Benchmark for cubic Laves phase PuNi2 (Fd-3m)

Density: calculated: r2SCAN meta-GGA 13.46 g/cm³; GGA-PBE 13.24 g/cm³ | lab: 13.1 g/cm³ (Cu2Mg type, X-ray)
Volume: calculated: r2SCAN meta-GGA 14.86 Å³/atom; GGA-PBE 15.11 Å³/atom | lab: 15.29 Å³/atom (diffraction)